{"formula": "P3H18RuC6S6O6 (C2/c, Z = 4, 298 K, diffraction)", "source": "measured", "cell volume": "2035 Å³, or 12.72 Å³ per atom"}
{"formula": "N2 (β, P63/mmc, 4 atoms per cell)", "source": "measured", "cell volume": "92.41 Å³, or 23.10 Å³ per atom"}
{"formula": "Kr (fcc, Fm-3m, 4 atoms per cell)", "source": "measured", "cell volume": "196.1 Å³, or 49.03 Å³ per atom"}
{"formula": "Li2UMo2O10 (P-1, 15 atoms per cell, diffraction)", "source": "measured", "cell volume": "227.6 Å³, or 15.17 Å³ per atom"}
{"formula": "Ag2ZnGeS4 (tetragonal, I-42m, Z = 2)", "source": "measured", "cell volume": "342 Å³, or 21.37 Å³ per atom"}
{"formula": "C3H5Cl5NNb (Pna21, 60 atoms per cell, 293 K, diffraction structure refinement)", "source": "measured", "cell volume": "1092 Å³, or 18.20 Å³ per atom"}
{"formula": "C5H5N (Fdd2, 176 atoms per cell, 100 K, diffraction)", "source": "measured", "cell volume": "1635 Å³, or 9.29 Å³ per atom"}
{"formula": "SrNiSn3 (I4mm, Z = 2, diffraction)", "source": "measured", "cell volume": "244.4 Å³, or 24.44 Å³ per atom"}
{"formula": "BiOBr (tetragonal, P4/nmm, 6 atoms per cell)", "source": "measured", "cell volume": "124.7 Å³, or 20.79 Å³ per atom"}
{"formula": "Bi2Se3 (rhombohedral tetradymite, R-3m, hexagonal axes, 15 atoms per cell, 300 K, hexagonal setting, powder XRD)", "source": "measured", "cell volume": "424.5 Å³, or 28.30 Å³ per atom"}
{"formula": "NiFeMnGa (F-43m, Z = 4, powder X-ray diffraction)", "source": "measured", "cell volume": "195 Å³, or 12.19 Å³ per atom"}
{"formula": "ZrPt3 (D0_24, P63/mmc, 16 atoms per cell)", "source": "measured", "cell volume": "252.8 Å³, or 15.80 Å³ per atom"}
{"formula": "ErAlO3 ((1,0)-type, P63/mmc, 10 atoms per cell)", "source": "measured", "cell volume": "121.8 Å³, or 12.18 Å³ per atom"}
{"formula": "Cs2LiCrC6N6 (P21/c, 32 atoms per cell, diffraction)", "source": "measured", "cell volume": "622.5 Å³, or 19.45 Å³ per atom"}
{"formula": "C3H4O (P-1, Z = 4, diffraction)", "source": "measured", "cell volume": "284.1 Å³, or 8.88 Å³ per atom"}
{"formula": "YbP (NaCl type, Fm-3m, Z = 4)", "source": "measured", "cell volume": "171.4 Å³, or 21.43 Å³ per atom"}
{"formula": "ErCu2Si2 (ThCr2Si2 type, I4/mmm, Z = 2, powder, 300 K, X-ray diffraction)", "source": "measured", "cell volume": "154.7 Å³, or 15.47 Å³ per atom"}
{"formula": "Pr2Ge5Ru3 (P4/mnc, Z = 4, 298 K, diffraction)", "source": "measured", "cell volume": "710.7 Å³, or 17.77 Å³ per atom"}
{"formula": "V3Sn (cubic, Pm-3n, 8 atoms per cell)", "source": "measured", "cell volume": "120.6 Å³, or 15.07 Å³ per atom"}
{"formula": "Pr4Mn2As5 (P-3m1, 11 atoms per cell, powder X-ray diffraction)", "source": "measured", "cell volume": "271.7 Å³, or 24.70 Å³ per atom"}
{"formula": "Ti6Sn5 (hexagonal, P63/mmc, 22 atoms per cell, X-ray diffraction)", "source": "measured", "cell volume": "418.9 Å³, or 19.04 Å³ per atom"}
{"formula": "Mg3Cd (DO19, P63/mmc, 8 atoms per cell)", "source": "measured", "cell volume": "173.5 Å³, or 21.69 Å³ per atom"}
{"formula": "C7H5N3O6 (P-1, 42 atoms per cell, 293 K, diffraction)", "source": "measured", "cell volume": "461.4 Å³, or 10.99 Å³ per atom"}
{"formula": "NiAsSe (P213, 12 atoms per cell, diffraction)", "source": "measured", "cell volume": "199.9 Å³, or 16.66 Å³ per atom"}
{"formula": "Li4TbF8 (Pnma, 52 atoms per cell, 293 K, diffraction)", "source": "measured", "cell volume": "537.7 Å³, or 10.34 Å³ per atom"}
{"formula": "PbWO4 (I41/a, 24 atoms per cell, 290 K, diffraction)", "source": "measured", "cell volume": "355.6 Å³, or 14.81 Å³ per atom"}
{"formula": "NpCl3 (Y(OH)3 type, P63/m, Z = 2)", "source": "measured", "cell volume": "204.1 Å³, or 25.51 Å³ per atom"}
{"formula": "Mn3RhN (Pm-3m, 5 atoms per cell, diffraction)", "source": "measured", "cell volume": "61.07 Å³, or 12.21 Å³ per atom"}
{"formula": "PtP2 (C2 (pyrite type), Pa-3, Z = 4, diffraction)", "source": "measured", "cell volume": "184.2 Å³, or 15.35 Å³ per atom"}
{"formula": "CsVOF3 (Pbam, Z = 4, 150 K, diffraction)", "source": "measured", "cell volume": "411.9 Å³, or 17.16 Å³ per atom"}
{"formula": "MnSbSe2Br (Pbam, Z = 8, diffraction)", "source": "measured", "cell volume": "1036 Å³, or 25.91 Å³ per atom"}
{"formula": "InH6C2SeBr3 (Pnma, 52 atoms per cell, 120 K, diffraction)", "source": "measured", "cell volume": "934.1 Å³, or 17.96 Å³ per atom"}